Laboratory data

| formula | cell volume V [Å³], measured |
|---|---|
| K3V3As2O14 (Pnma, Z = 4, 298 K, diffraction) | 1310 |
| FeBiO3 (R3c, hexagonal axes, 30 atoms per cell, powder X-ray diffraction) | 373.7 |
| LiMnVF6 (trigonal, LiMnGaF6 type, P321, Z = 3) | 304.9 |
| Mg2SiO4 (Pnma, Z = 4, 295 K, diffraction) | 290 |
| Nb3Al (Pm-3n, 8 atoms per cell, experimental column of Table I) | 139.6 |
| KI (Fm-3m, Z = 4) | 351.9 |
| Nb3Bi (β-W type, Pm-3n, Z = 2, high-pressure phase) | 150.6 |
| FeH2O2 (Cmcm, Z = 4, diffraction) | 149.1 |